Calculated properties

| Crystal | Space group | Method | Result | experimental value |
|---|---|---|---|---|
| BaMn2Bi2 intermetallic | I4/mmm | DFT (r2SCAN) | mean atomic volume 30.0 A^3/atom | - |
| HfTiN2 (hafnium titanium nitride) | P-6m2 | DFT (r2SCAN) | intrinsic resistivity at 300 K 24.2 micro-ohm cm | - |
| cubic sodium sulfide | - | PW91 | mean atomic volume 23.5 A^3/atom | volume 23.39 Å³/atom (diffraction) |
| Li3Mn2Fe3O8 (lithium manganese iron oxide) | Pc | DFT (r2SCAN) | mean atomic volume 11.4 A^3/atom | - |